First-principles data

With r2SCAN+rVV10, we obtain for C₈H₄K₂O₄ (P2₁/c) a shear modulus of elasticity of 9.7 GPa, a Young's modulus of 25.8 GPa, a Poisson's ratio ν of 0.33, a theoretical density of 1.91 g/cm^3, a K of 21.1 GPa and a universal elastic anisotropy (A_U) of 3.0.
Measurements on unstrained NbNi3 (I4/mmm) find a volume of 12.14 Å³/atom (diffraction). With r2SCAN, we obtain for D022 NbNi₃ (ε_[110] = +0.5%, uniaxial) a volume of 12.1 A^3/atom.
With r2SCAN+rVV10 shifted to the HSE06 gap, we obtain for Tl3VSe2S2 (Fmm2) a refractive index in the long-wavelength limit of 2.90, an electronic contribution to the dielectric constant of 8.39, a real part of the complex refractive index at 589 nm of 3.42, a long-wavelength Δn of 0.038, a birefringence at 589 nm of 0.246 and a direct-transition absorption onset at α = 1 × 10⁴ cm⁻¹ of 2.15 eV.
Calculations on CaYCuS₃ (C2/m) with HSE06 yield a volume of 21.0 A^3/atom.
Calculations on SrPtWO₆ (P312) with r2SCAN yield an electronic contribution to the dielectric constant of 4.79, a phonon contribution to the static permittivity of 8.89, a refr. index of 2.19, a birefringence of 0.568, a R (below E_g) of 0.139 and an electronic polarizability of 17.0 Å³ per formula unit.
Calculations on Sc₆PSe₅ (C2/m) with r2SCAN yield an average QTAIM atomic volume of Sc of 11.4 Å3, an average QTAIM atomic volume of P of 27.5 Å3 and an average QTAIM atomic volume of Se of 29.4 Å3.
When Sb2Se3 (orthorhombic, Pbnm setting, Pnma) is measured, the surface ionisation energy is 5.13 eV ((100) face, XPS valence band edge and secondary electron cut-off). With HSE06, we obtain for the (100) surface of Sb2Se3 (Fdd2) (ending in Sb over Se, from the bulk band edges) a surface ionization potential (IP) of 4.53 eV.
Calculations on non-crystalline SiO₂-La₂O₃-Al₂O₃ (molar ratio 71.8:19.2:9) with HSE06 (remark: a learned potential made the glass) yield a theoretical E_g (with band tails) of 5.706 eV.